LiCuFe2Se4 [Fmm2]; r²SCAN; calculated E_g^dir 1.04 eV
copper(I) bromide (CuBr) [No. 63]; r²SCAN+D4; volumetric mass density 5.61 g cm⁻³; energy relative to the most stable decomposition products 109 meV/atom; vs expt.: CuBr (sphalerite, F-43m): density = 5.06 g/cm³
MgNiIn2 [No. 63]; r²SCAN; formation energy -0.18 eV atom⁻¹
half-Heusler ScNiSb [F-43m], +2.4% uniaxial strain along [001]; PET-OMat-S+D3(BJ) (machine-learned potential); strain-induced change in total energy 6.082 meV/atom; uniaxial stress σ (positive in tension) 4.356 GPa
cubic zinc sulfide, (001) biaxial strain, ε_∥ = +3%, ε_⊥ = 0; LDA; electron effective mass 0.16 m_e; vs expt.: unstrained ZnS (zincblende, F-43m): electron mass = 0.3 m_e (298 K)
ZnPtS2 [P42/mmc]; r²SCAN; static ε_r 9.7
SnSi5C6 [No. 156], (10-10) biaxial strain, ε_∥ = +1.5%, ε_⊥ = 0; PBEsol; calculated band gap 0.68 eV
ordered Mg0.5Cd0.5Te [No. 8]; PBE; ΔH_mix relative to CdTe (P63mc) and MgTe (P63mc) 2.589 meV/atom
CoPdSi2 [P21], +3% biaxial strain in the (100) plane; r²SCAN; volume 12.6 Å³/atom
PdAuSn [No. 139], using the CuAuSn cell parameters; PBEsol; mean NN distance 2.675 Å; mean Pd-site bond distance (CN = 12) 2.813 Å
Lu12Mg3Ni2 [No. 139]; r²SCAN; formation energy -0.10 eV atom⁻¹
Li5MnN4 [P-4m2]; HSE06; calculated E_g^dir 1.88 eV
Ba2Pb2Al2O7 [No. 164]; HSE06; formation energy -2.45 eV atom⁻¹
thorium monosulfide (ThS) [No. 194]; r²SCAN; volumetric mass density 9.26 g cm⁻³; energy relative to the most stable decomposition products 55 meV/atom; cohesive energy of the solid 6.43 eV atom⁻¹; total DOS at the Fermi energy 0.62 per eV per atom; vs expt.: ThS (Fm-3m): cohesive energy = 6.55 eV per atom (heat of atomization); ThS (NaCl type, Fm-3m): density = 9.56 g/cm³ (X-ray density, X-ray diffraction)
cubic perovskite cesium calcium fluoride; PBE; calculated smallest direct gap 6.952 eV
ZrRuCoSi2 [No. 119]; PBEsol (remark: doubtful: the average over energy may be far from the value at the Fermi level itself, and can even change the other way); density of states within about 0.2 eV of the Fermi energy 0.493 states/eV per atom
Pt4Cu3Al [No. 139]; r²SCAN; magnetic moment per atom 0.00 μB/atom
ScGeO2N [No. 160]; r²SCAN+rVV10; volume 10.8 Å³/atom
MgTi2O4 [Cmcm]; r²SCAN; magnetic moment per atom 0.00 μB/atom
NaMnP [No. 129]; r²SCAN+rVV10; electron effective mass 1.53 m_e
PdAg4Cd2In2 [Fmmm]; r²SCAN; calculated band gap 0.00 eV
MnCrO4 [P21/c]; r²SCAN+U; maximum magnetic moment on an individual atom 2.66 Bohr magnetons; μ_0M_s 1.04 T; vs expt.: Mn0.5Cr0.5O2 (alloy, orthorhombically distorted rutile, CaCl2 type, Pnnm): saturation moment per atom = 0.107 μB
ordered GaP0.75As0.25 [No. 38]; r²SCAN (remark: doubtful); electron effective mass 0.24 m_e
B1 scandium monosulfide, under 2 GPa; PBEsol; volume 16.7 Å³/atom; vs expt.: ScS (Fm-3m) at ambient pressure: volume = 17.23 Å³/atom (diffraction)